DFT results

compound, symmetry, case, functional, remark, result, lab value
hexagonal Co₃H, #182, "double counting: fixed, kelvin: 1200", PBEsol+DMFT at 1200 K with a fixed double counting, -, magnetic-ion contribution to the states at the poorer edge of the DMFT gap (0 if there is no gap or a wide band sets it) 0.0 %, -
orthorhombic BaPdTeO₅, #74, -, r²SCAN+rVV10, -, cell volume per atom 14.3 Å³/atom, -
hexagonal LiSrPd, #187, -, r2SCAN, -, ρ 4.57 g/cc; energy above the convex hull of competing phases 65 meV per atom; atomisation energy per atom 2.85 eV per atom; DOS(EF) 0.47 per eV per atom, -
monoclinic InTiBr₃, #12, -, a test of r²SCAN+U+rVV10's magnetic order (no splitting calculated), -, average altermagnetic spin splitting (HSE06) 0.000 eV, -
rhombohedral CaHg₂O₂, #166, -, r²SCAN+rVV10, -, ρ 8.22 g/cc; energy above the convex hull of competing phases 37 meV per atom; atomisation energy per atom 3.41 eV per atom, -
cubic Ag₃Pd, #221, -, r2SCAN, -, DOS near EF (about ±0.4 eV) 0.261 states/eV per atom, -
delafossite AgAlO₂, #166, -, HSE06, without LO-TO splitting, maximum zone-center phonon frequency (no LO-TO splitting) 716 1/cm, "highest zone-centre phonon 711 cm⁻¹ (3-layer polytype, powder, Raman)"
Cs2HgNiCl6, Fm-3m, -, r²SCAN+rVV10, -, largest site-resolved magnetic moment 1.54 Bohr magnetons; magnetic polarization J 0.00 T; energy of the lowest non-ferromagnetic order relative to the ferromagnetic state -61.7 meV per magnetic atom, -
tetragonal Ta₂Te, #123, -, r²SCAN+D4, -, ρ 12.40 g/cc; DOS(EF) 0.51 per eV per atom, -
tetragonal Tl₂ReBr₆, #87, -, r²SCAN+rVV10, -, ρ 6.64 g/cc; energy above the convex hull of competing phases -81 meV per atom; atomisation energy per atom 3.13 eV per atom, -
tetragonal ZrSnSe₄, #115, -, LDA, -, theoretical band gap Eg 0.00 eV, -
tetragonal K₂HfF₆, #128, -, HSE06, -, theoretical smallest direct gap 9.51 eV, -
cubic Hg₂Ge, #225, -, PET-OMAD-S (machine-learned potential), -, elastic stiffness constant C11 53.96 GPa; elastic stiffness constant C12 59.84 GPa; elastic stiffness constant C44 -11.64 GPa, -
hexagonal LaHg₂, #191, -, MS2, -, DOS near EF (about ±0.2 eV) 0.709 states/eV per atom; ⟨vF⟩ 5.480 10⁵ m/s, -
orthorhombic InTeCl, #58, -, DD-r²SCANH with spin-orbit coupling, -, lowest direct band-to-band transition energy minus band gap in DD-r2SCANH 0.00 eV, -
rhombohedral Ba₃Bi₂Te₂S₄, #166, -, HSE06, -, theoretical smallest direct gap 1.18 eV, -
orthorhombic Li₂ZnB₂O₅, #33, -, HSE06, -, theoretical smallest direct gap 6.50 eV; ρ 3.79 g/cc; energy above the convex hull of competing phases 65 meV per atom, -
hexagonal SrPdAs, #194, -, r2SCAN, -, ρ 6.28 g/cc; energy above the convex hull of competing phases 9 meV per atom; atomisation energy per atom 3.99 eV per atom; DOS(EF) 0.62 per eV per atom, -
rhombohedral CdZn₃S₂Se₂, #160, -, PBEsol, doubtful, direction-averaged optical dielectric constant 6.850; directionally averaged long-wavelength refractive index 2.617, -
Dion–Jacobson RbCa₂Ta₃O₁₀, -, -, r2SCAN, -, ρ 6.27 g/cc; atomisation energy per atom 6.72 eV per atom, -
orthorhombic NiCuZn₂, #47, "(010) biaxial strain, ε = +2.4%", vdW-DF-cx, -, cell volume per atom 12.0 Å³/atom, -
trigonal Ir₂RhAg, #156, -, PBE, -, formation energy per atom 0.15 eV per atom, -
LaPaO4, I41/amd, -, "r²SCAN, of the electrons alone, at long wavelengths", -, refractive index 2.275; optical anisotropy Δn 0.033, -
PaURh2, F-43m, -, r2SCAN, -, largest site-resolved magnetic moment 1.05 Bohr magnetons; magnetic polarization J 0.20 T; absolute spin polarisation at the Fermi level 56 %; energy of the lowest non-ferromagnetic order relative to the ferromagnetic state 9 meV per magnetic atom, -